CeHg2F8 (I-42m) / DFT-r2SCAN / per-atom electron population of the occupied Ce(5d) states 1.1 / occupied Ce 5d band center relative to the valence band maximum -3.17 eV / per-atom electron population of the occupied Ce(4f) states 0.8 / occupied Ce 4f band center relative to the valence band maximum -1.93 eV / per-atom electron population of the occupied Hg(5d) states 9.9 / occupied Hg 5d band center relative to the valence band maximum -3.49 eV
NbFeAl (Imma) / DFT-r2SCAN / per-atom electron population of the occupied Nb(4d) states 4.3 / band center ε_4d − E_F of occupied Nb states -1.87 eV / per-atom electron population of the occupied Fe(3d) states 6.7 / band center ε_3d − E_F of occupied Fe states -2.51 eV / per-atom electron population of the occupied Al(3p) states 2.4 / band center ε_3p − E_F of occupied Al states -3.24 eV
La4O22Si4V5 (C2/m) / DFT-r2SCAN / magnetic moment 0.14 Bohr magnetons per atom
AgGaNSr (P4/nmm) / PET-MAD-S 1.6 (machine-learned potential) (remark: without LO-TO splitting) / highest Γ-point phonon frequency 754 cm^-1
Hf3S2SeTe3 (R3), sheet, 2 layers / optB88-vdW (remark: doubtful) / conduction band minimum below the vacuum level 4.78 eV
film of cubic CdS(110) on zinc-blende BeTe(110) / r2SCAN+rVV10 / ΔE_v (CdS relative to BeTe) -1.31 eV
As2Cs2InLi (Ibam) / r2SCAN+rVV10 / modulus of the lithium nuclear quadrupole coupling e²Qq/h 0.090 MHz / highest-frequency Li NQR line 0.048 MHz / EFG V_zz (In) -1.75 ×10²¹ V/m² / asymmetry parameter η of the In EFG tensor 0.54 / modulus of the indium nuclear quadrupole coupling e²Qq/h 32.7 MHz / highest-frequency In NQR line 5.33 MHz
Br4Nb (C2/m) / r2SCAN+rVV10 / electron effective mass for density of states calculations 2.2 m₀ / effective density of states at the conduction band edge at 300 K 8.2e+19 cm^-3 / energy offset of the second conduction band from the first 0.38 eV / effective mass of holes 16 m₀ / m*_DOS,h 19 m₀ / N_V (300 K) 2.2e+21 cm^-3
CuAl0.233Sc0.767O2 (P63/mmc), random alloy / DFT-r2SCAN / formation enthalpy -2.49 eV atom⁻¹
Pb2Se6Tl3U (C2/m) / r2SCAN+rVV10 / hole mass 9° off the bc-plane normal 1.6 m₀ / hole effective mass along b 2.2 m₀ / hole effective mass at 9° from the c axis 2.6 m₀
Fe8GeHf3 (R3m) / DFT-r2SCAN / EFG V_zz (Ge) -1.04 ×10²¹ V/m² / asymmetry parameter η of the Ge EFG tensor 0.00 / modulus of the germanium nuclear quadrupole coupling e²Qq/h 4.95 MHz / highest-frequency Ge NQR line 0.824 MHz
Cs3H6Rh (Fm-3m) / DD-RSH-CAM / calculated energy gap 5.40 eV
Ba2H2Se3TeY2 (Fmmm) / DFT-r2SCAN / formation enthalpy -1.74 eV atom⁻¹
Cl2H4MnO2 (C2/m), -1.5% uniaxial strain along [001] / DFT-r2SCAN (remark: not the ground state) / lattice parameter along the a axis 7.381 angstrom / lattice constant b 8.673 angstrom / c-axis lattice parameter 3.628 angstrom / mass density 2.340 g cm⁻³ / mean nearest-neighbour (NN) spacing 1.379 angstrom / shortest H nearest-neighbour distance 0.976 angstrom; vs expt.: Cl2H4MnO2 (C2/m): a = 7.406, b = 8.803, c = 3.688 Å (298 K, X-ray powder diffraction, on the paper's own axes); unstrained Cl2H4MnO2 (C2/m): density 2.272 g/cm³ (pycnometry)
F5OV2 (P1) / r2SCAN+U / per-atom electron population of the occupied V(3d) states 2.9 / occupied V 3d band center relative to the valence band maximum -3.17 eV / per-atom electron population of the occupied O(2p) states 4.6 / occupied O 2p band center relative to the valence band maximum -3.88 eV / per-atom electron population of the occupied F(2p) states 5.6 / occupied F 2p band center relative to the valence band maximum -5.01 eV
C2NdPa (R-3m) / DFT-HSE06 (remark: 4f levels left out) / calculated energy gap 0.10 eV
amorphous Al67Si21Ca12 oxynitride with 24% N / DFT-r2SCAN (remark: a learned potential made the glass) / ε(0) 9.031
Be2V2O7 (P-1) / r2SCAN+rVV10 / calculated energy gap 1.75 eV
Sc3Mn2RuGe3 (Amm2) / DFT-r2SCAN / volume scaling exponent of the magnetic moment 0.75 / hydrostatic bulk modulus 107 GPa
C24H20N6O2 (P-1) / r2SCAN with spin–orbit coupling / spin-orbit-induced spin splitting in the valence band 0.00 meV / valence-band linear Rashba/Dresselhaus spin-splitting coefficient 0.00 eV Å / conduction-band spin splitting 0.00 meV / CB spin-splitting coefficient α 0.00 eV Å
CsH4KPd (I-4m2) / r2SCAN+D3(BJ)-ATM (remark: doubtful) / m_h* (harmonic average over directions) 8.579 m₀
a-SiO2/largely crystalline HfO2 with a dipole layer of mixed oxide, 50% Al plus 50% Zr / r2SCAN with HSE06's opening (remark: a learned potential made the glass) / calculated electronic band gap of the slab model 4.997 eV
FeSSe (Pmn21) / DFT-PBEsol / lowest ω_opt(Γ) (< 0 if imaginary) 164.5 cm^-1 / κ_l,avg (300 K) 29.93 W/(m K) / isotropic average of the lattice thermal conductivity tensor at 300 K in the absence of isotopic disorder 33.48 W/(m K)
CrGaTa (Imma) / DFT-r2SCAN / magnetic moment 0.00 Bohr magnetons per atom